Crystal, Space group, System, measured, Theory, Remark, Formation energy per atom [eV per atom]
SbSe2Y4, Cmcm, -, -, r2SCAN+rVV10, -, -1.56
Cu8Be15Ga8SnTe32, P-4, -, -, HSEsol, -, -0.40
NbS, P-6m2, -, -, MACE-MPA-0 (machine-learned potential), -, -1.00
C8H7CuO2S, Pc, -, -, r2SCAN+rVV10, -, -0.22
Na3S8SnU3, R-3m, -, -, r2SCAN meta-GGA, -, -1.56
HgI5KSr, C2/c, -, -, r2SCAN+rVV10, -, -1.23
Sc3CuSe, Cmcm, -, -, r2SCAN meta-GGA, -, -0.77
GeNi3Y4, Pm, -, -, r2SCAN meta-GGA, -, -0.53
GePd3, Fm-3m, -, -, PET-OMat-S (machine-learned potential), -, -0.32
Au2Y, Cmcm, -, "Au2Y (I4/mmm): formation enthalpy = -253.8 kJ/mol, or -0.8768 eV/atom (high-temperature direct synthesis calorimetry)", r2SCAN meta-GGA, -, -0.84
HgGa2SnAs4, I-42m, -, -, r2SCAN meta-GGA, -, -0.23
Li2MnF4, P4322, -, -, r2SCAN+U, -, -3.05
Hg2C, Pn-3m, -, -, r2SCAN+rVV10, -, 0.84
CmPd3, Pm-3m, -, -, rVV10, -, -0.82
CdO6TeTi, P312, -, -, r2SCAN+D3(BJ), -, -1.95
Al3.778Rh0.222C3, R-3m, randomly mixed alloy, -, r2SCAN meta-GGA, -, -0.12
In3SSe2, P3m1, -, -, PET-OMat-S+D3(BJ) (machine-learned potential), -, -0.52
AlMn9, P21, -, -, r2SCAN meta-GGA, -, -0.06
InLi2Pt, F-43m, -, -, r2SCAN meta-GGA, -, -0.63
CrGaRh6, P4/mmm, -, -, r2SCAN meta-GGA, -, -0.24
Mo2O13P3, Cc, -, -, r2SCAN+U, -, -2.22
FeSbO4, I41md, -, -, HSE06 hybrid DFT, doubtful: it includes the strain energy of another functional's geometry, -1.46
Ni2Pd2Pt4Zn, Imm2, -, -, r2SCAN meta-GGA, -, -0.18
Au2LiO4Pd, P42/mmc, -, -, r2SCAN meta-GGA, -, -0.61
LiMgPt3Si, R3m, -, -, HSE06 hybrid DFT, -, -0.90
AgMg5Sn4, P4/mmm, -, -, r2SCAN meta-GGA, -, -0.09
B7CrSc3, Cmcm, -, -, r2SCAN meta-GGA, -, -0.81
HfMo3S5Te3, P3m1, -, -, rVV10, -, -0.70
AsBi5Ga5In, P3m1, -, -, PET-MAD-S 1.6 (machine-learned potential), -, -0.09
MnPo2, Pa-3, -, -, r2SCAN+rVV10, -, -0.20
AuNi2Y3, P4/mmm, -, -, MACE-MPA-0 (machine-learned potential), -, -0.52
AgCuSc2, Cmcm, -, -, rMS-RPBEl, doubtful: it includes the strain energy of another functional's geometry, -0.30